Calculated properties

compound; space group; system; method; remark; result; lab value
GaY₃Te₂; Immm, orthorhombic; -; r²SCAN+rVV10; -; "electric field gradient (EFG) Vzz at gallium nuclei 3.05 ×10²¹ V/m²; asymmetry parameter η of the Ga EFG tensor 0.67; Ga quadrupolar coupling constant CQ (absolute value) 12.6 MHz; highest Ga NQR frequency 6.76 MHz; electric field gradient (EFG) Vzz at tellurium nuclei -4.65 ×10²¹ V/m²; asymmetry parameter η of the Te EFG tensor 0.48"; -
PdCu2In; P4/mmm; -; PET-OMAD-S (machine-learned potential); -; "elastic stiffness coefficient c44 64.14 GPa; ν (Hill average) 0.351; polycrystalline P-wave velocity 4.388 km s⁻¹; polycrystalline shear wave velocity 2.104 km s⁻¹; elastic Debye temperature θD 290.1 K"; -
CsNa3Sr4Cl12; Im-3; -; r²SCAN+SOC; -; r2SCAN+SOC band gap 5.89 eV; -
amorphous Ge17Ag10Se45S28; -; -; r²SCAN+rVV10; "a learned potential made the glass; this method failed its lab check; its conductivities tend to be low"; "thermal conductivity (Allen-Feldman, 300 K) 0.156 W/m-K; thermal diffusivity (300 K) 0.108 mm²/s"; -
AlBN₂; Pmn2₁, orthorhombic; -1% (001) biaxial strain; r²SCAN; -; "lowest optical phonon frequency at Γ (imaginary shown as negative) 288.8 cm-1; Tr(κL)/3 at 300 K 77.19 W/m-K; average lattice thermal conductivity of the isotopically pure crystal at 300 K 79.06 W/m-K"; -
K2NiF4-type Ca₂SiO₄; I4/mmm, tetragonal; antimony dopant on a silicon site (SbSi), 1 of 5 replaced; GGA-PBEsol; -; "net spin magnetisation per cell 0.969 Bohr magnetons; maximum atom-resolved spin moment 0.204 Bohr magnetons"; -
alpha-Al2O3; R-3c; Y on Al's site next to Zn on Al's site; HSE; another spin is within 0.1 eV; net spin magnetic moment ms at defect charge +2 3 Bohr magnetons; -
zinc-blende GaP; F-43m; -; HSE06+D3; -; "calculated direct band gap 3.03 eV; calculated band gap with SOC 2.18 eV; mass per unit volume 4.24 g/cc; E_hull (compound itself excluded from the hull) -406 meV per atom"; smallest direct gap = 2.78 eV (zincblende, 300 K), band gap = 2.2 eV (surface-barrier photoresponse), density = 4138 kg/m³ (zincblende, 298 K)
PtNi₂F₈; C2/m, monoclinic; (001) facet, 4.2 Å thick; GAM; not the ground state; surface EA 6.1 eV; -
W₅Nb₃; Pmm2, orthorhombic; -; r²SCAN; -; "e-ph coupling constant 0.718; electron mean free path (EMFP) at 300 K 2.943 nm"; -
Ba2Ag; P31m; Zn substituting for Ag (site 1 of 2), 1 in 9; r²SCAN; -; DOS near EF (about ±0.4 eV) 1.149 states/eV per atom; -
Ta₂SrO₆; P3̄1m, trigonal; -; HSE; -; static dielectric constant 16; Ta2SrO6 (phase not stated): static permittivity = 110
P63/mmc Cr2AlC(0001) on Fm-3m HfO2(111); -; -; r²SCAN+rVV10; this method failed a lab check: work of separation; interfacial work of separation 2.11 J m-2; -
GaRu₄Mn₃; Pmmm, orthorhombic; -; r²SCAN; -; "real part of the dielectric function at 633 nm 3.1; imaginary part of the dielectric function at 633 nm 26"; -
AlₓGa₁₋ₓN (x = 0.1875)/In₀.₁₈₇₅Al₀.₅Ga₀.₃₁₂₅N heterojunction, (0001) orientation, at the in-plane lattice constant of GaN; -; -; HSE06+SOC; -; "ΔEc (second layer relative to the first layer) -0.186 eV; calculated band gap of the first layer 3.572 eV; calculated band gap of the second layer 3.369 eV"; -
LiKSO₄; P6₃, hexagonal; -; r²SCAN; -; "convex hull distance ΔE_hull 0.0 meV per atom; atomization energy per atom 4.44 eV atom⁻¹; mass per unit volume 2.40 g/cc"; density = 2.393 g/cm³
NpCs₃S₄; Cmmm, orthorhombic; -; r²SCAN+rVV10; -; "convex hull distance ΔE_hull 78 meV per atom; atomization energy per atom 3.94 eV atom⁻¹; mass per unit volume 4.59 g/cc; SOC-corrected formation energy -1.501 eV atom⁻¹"; -
RuTi₅; Cmmm, orthorhombic; -; r²SCAN+SOC; -; V/N 16 Å³ per atom; -
AlGa₆P₃Sb₄; R3m, rhombohedral; -; GGA-PBEsol; -; "elastic stiffness coefficient c44 31.35 GPa; ν (Hill average) 0.260; estimated Vickers hardness (empirical correlation) 5.272 GPa; polycrystalline P-wave velocity 4.695 km s⁻¹; polycrystalline shear wave velocity 2.674 km s⁻¹; elastic Debye temperature θD 303.0 K"; -
La3Mg4Ge4; Immm; -; r²SCAN; -; "4p orbital population per Ge atom (occupied states) 3.6; barycentre of the filled part of the Ge 4p band referenced to the Fermi energy -2.46 eV"; -
Ta₅Ti₂; I4/mmm, tetragonal; (100) facet, 6.5 Å thick; r²SCAN; doubtful: the cells may differ in a second way, such as a distortion that only some of them made, so their differences needn't come from the stated change; surface formation energy 2.5 J m-2; -
HgCuSeCl; Pbam, orthorhombic; -; r²SCAN+rVV10; -; E_f -0.5 eV atom⁻¹; -
ZrCdBi₂O₆; R3, rhombohedral; -; r²SCAN; -; "convex hull distance ΔE_hull 48 meV per atom; atomization energy per atom 4.81 eV atom⁻¹; mass per unit volume 8.03 g/cc; SOC-corrected formation energy -1.878 eV atom⁻¹"; -
Hg₂Ge₂AsP₃; C2, monoclinic; (100) facet, terminated by HgGe over 2 P and, on the other side, terminated by AsP over HgGe; r²SCAN; -; "γ_avg 0.79 J m-2; mean tensile surface stress averaged over in-plane directions 1.0 N/m"; -
ThLaBa₂O₆; P2₁/c, monoclinic; -; r²SCAN; -; N(EF) with SOC 0.43 per eV per atom; -
AgPd₁₂Mn₃; P4/mmm, tetragonal; -; r²SCAN; -; "single-crystal elastic constant C11 200 GPa; single-crystal elastic constant C12 143 GPa; single-crystal elastic constant C13 141 GPa; single-crystal elastic constant C33 202 GPa; single-crystal elastic constant C44 77.6 GPa; single-crystal elastic constant C66 80.5 GPa"; -
Hf₃CN₂; I4/mmm, tetragonal; -; WC; doubtful: it includes the strain energy of another functional's geometry; E_f -1.6 eV atom⁻¹; -
SnMg₃Ge₅P₆; Cm, monoclinic; -; N12-SX; -; calculated band gap Eg 0.0 eV; -
Pr₂NCl₃; Ibam, orthorhombic; free holes; HSE; -; "S at carrier concentration 1e+18 cm⁻³ and T = 900 K 811 μV/K; S at carrier concentration 1e+19 cm⁻³ and T = 900 K 613 μV/K; S at carrier concentration 1e+20 cm⁻³ and T = 900 K 414 μV/K; S at carrier concentration 1e+21 cm⁻³ and T = 900 K 215 μV/K"; -
Pb₂MgS₂Se; I4/mmm, tetragonal; -; HSE; -; V/N 25 Å³ per atom; -
Sc₄N₂S₃; C2/m, monoclinic; -; r²SCAN; -; "mean force-constant self-term for Sc 194 N/m; mean force-constant self-term for N 226 N/m; mean force-constant self-term for S 123 N/m"; -
Ba2CaPtO6; Fm-3m; -; r²SCAN; -; calculated band gap Eg 0.0 eV; -